Calculated properties

## ZrAsTe (Immm)
r²SCAN results
bulk modulus: 69 GPa

## K2InSbI6 (R3)
PET-OMAD-S (machine-learned potential) results
bulk modulus: 11 GPa

## CaCu5-type LaNi5
r²SCAN results
bulk modulus: 147 GPa
experiment: bulk modulus = 126.8 GPa (single crystal)

## Mg5AgIn4 (P4/mmm)
r²SCAN results
bulk modulus: 49 GPa

## Mg3Ru2PtSn3 (P-62m)
r²SCAN results
bulk modulus: 117 GPa

## LaAu3Sc4O12 (Im-3)
r²SCAN results
bulk modulus: 189 GPa

## FeNi4 (Immm)
GGA-PBEsol results
bulk modulus: 224 GPa

## La2MgZn2 (Cmmm)
r²SCAN results
bulk modulus: 38 GPa

## SrFe6Ge6 (P6/mmm)
r²SCAN results
bulk modulus: 113 GPa

## Y4PtZn3 (P4/mmm)
r²SCAN results
bulk modulus: 75 GPa

## Y3Mg3Rh2Zn (P-62m)
r²SCAN results
bulk modulus: 75 GPa

## MoTi5N6 (P4/mmm)
PET-OMat-S (machine-learned potential) results
bulk modulus: 275 GPa

## 2H-Si
GGA-PBEsol results
bulk modulus: 94 GPa
experiment: Si (Fd-3m): bulk modulus = 99.2 GPa

## Ni2VAl (P4/mmm)
r²SCAN results
bulk modulus: 186 GPa

## Nb6PtGe (Pm-3)
r2SCAN+rVV10 results
bulk modulus: 203 GPa

## SmCrGe3 (P63/mmc)
r²SCAN results
bulk modulus: 85 GPa

## BaSb2Se4 (P21/c)
r²SCAN results
bulk modulus: 25 GPa

## Ca3Zn8Al3 (Immm)
r²SCAN results
bulk modulus: 65 GPa

## Ba3CuRu2O9 (C2/m)
r²SCAN results
bulk modulus: 142 GPa

## Zr2Cu2Ga (P4/mbm)
r²SCAN results
bulk modulus: 130 GPa

## Sr2CeS4 (Pbam)
r2SCAN+rVV10 results
bulk modulus: 54 GPa

## K6Co2O7 (P21/c)
r2SCAN+U results
bulk modulus: 39 GPa

## Y2ZrIr3 (P63/mmc)
r²SCAN results
bulk modulus: 161 GPa

## Fe6AlSi5 (Immm)
r²SCAN results
bulk modulus: 268 GPa